DFT results

formula & symmetry & theory & cell volume per atom [Å³/atom] & experiment \\
\hline
MgCdSe$_2$ & P3m1, trigonal & DFT (PBEsol) & 27.2 & - \\
CaBi2Se4 & I-4m2 & r2SCAN+rVV10 & 28.7 & - \\
HfPtSi & F$\bar{4}$3m, cubic & RPBE & 19.3 & HfPtSi (Pnma): volume 15.91 Å³/atom (diffraction) \\
HoTa$_4$C$_5$ & I4/m, tetragonal & DFT (PBE) & 11.8 & - \\
InTaSe$_2$ & P$\bar{6}$m2, hexagonal & DFT (r2SCAN) & 23.9 & - \\
Li$_4$Au$_2$InSn & R3m, rhombohedral & DFT (r2SCAN) & 17.0 & - \\
TiSnSi2O8 & P3m1 & PBE+U & 22.4 & - \\
BaSrBiScO6 & F-43m & DFT (r2SCAN) & 14.4 & - \\